DFT results

| Formula | Space group | System | Theory | Remark | Result | measured |
|---|---|---|---|---|---|---|
| trigonal Co₂AlSi₂(0001)/rhombohedral ZnGeO₃(0001) interface | - | - | r²SCAN+rVV10 | this method failed a lab check: work of separation | work of separation per unit area 0.989 J/m² | - |
| C₂₄H₂₀Si | P-42₁c | (110) biaxial strain, ε = +0.5% | HSE06+D3 | - | unit cell dimension a 11.38 Å; unit-cell parameter c 6.810 Å; D_calc 1.266 g/cm^3; average nearest-neighbor distance 1.129 Å; shortest H–X distance (X in the first shell) 1.083 Å; maximum first-shell H–neighbour separation r_max 1.085 Å | unstrained C24H20Si (P-421c): a = 11.448, c = 7.064 Å (293 K, diffraction) |
| Tl₅Ag₃(P₂S₆)₂ | C2/c | - | r²SCAN+rVV10 | - | Bader partial charge averaged over Tl sites 0.66 e; Bader partial charge averaged over Ag sites 0.40 e; Bader partial charge averaged over P sites 1.32 e; Bader partial charge averaged over S sites -0.82 e | - |
| Ba₃AlO₄F | Pnma | - | r2SCAN | - | conduction-band effective mass 0.95 m₀ | - |
| heidornite (Na₂Ca₃B₅O₈(SO₄)₂(OH)₂Cl) | - | - | r²SCAN + SOC | - | spin splitting of the valence band 0.00 meV; spin-splitting parameter α of the valence band 0.00 eV Å; magnitude of the conduction-band spin splitting 0.00 meV; spin-splitting coefficient α for conduction electrons 0.00 eV Å | - |
| ordered Pb₃Ge₁.₅Si₂.₅ | R3m | - | r2SCAN | - | cell volume per atom 29 Å³ per atom | - |
| CaInBr6 | Fm-3m | - | PBEsol | - | formation energy -1.1 eV per atom | - |
| Pt₆CuGa | P4/mmm | - | r2SCAN | - | colour parameter L* 84; color coordinate a* -1; CIE 1976 b* coordinate 4; CIE 1976 a,b chroma 4 | - |
| Ba₃Zn₃SbAs₂H₃ | R3 | - | TM | doubtful: the cell isn't fully relaxed | computed band gap 1.1 eV | - |
| Ba₃Np₂VO₉ | P-3m1 | - | r2SCAN | - | formation energy relative to the convex hull 68 meV atom⁻¹; cohesive energy 6.24 eV per atom; D_calc 7.82 g/cm^3; SOC-corrected formation energy -3.244 eV per atom | - |
| Nb2InC MAX phase | P63/mmc | - | isotropic Eliashberg theory in PBEsol | - | isotropic Eliashberg T_c 0.0 K | superconducting temperature = 7.5 K |
| Cr₅Ge₃ | I4/mcm | - | r2SCAN | - | average linear TEC at T = 100 K 12.3 ×10⁻⁶ K⁻¹; average linear TEC at T = 200 K 16.9 ×10⁻⁶ K⁻¹; average linear TEC at T = 300 K 18.1 ×10⁻⁶ K⁻¹; average linear TEC at T = 400 K 18.5 ×10⁻⁶ K⁻¹; average linear TEC at T = 500 K 18.7 ×10⁻⁶ K⁻¹; average linear TEC at T = 700 K 18.8 ×10⁻⁶ K⁻¹ | - |
| MnCo₃Ga₄ (100) surface | P4/mmm | a half layer of Ga termination above MnCo₃ | r2SCAN | - | local magnetic moment of the topmost Mn atoms 3.77 μ_B; local magnetic moment of the topmost Co atoms 1.12 μ_B | - |
| NbIr₅ | Cmmm | - | r2SCAN | - | electronic DOS at the Fermi energy 0.57 per eV per atom | - |
| SrAl₂GaGe | Imm2 | - | r²SCAN+rVV10 | - | computed band gap 0.0 eV | - |
| Cs2AsGeH | P21/m | - | rev-vdW-DF2 | - | formation energy -0.3 eV per atom | - |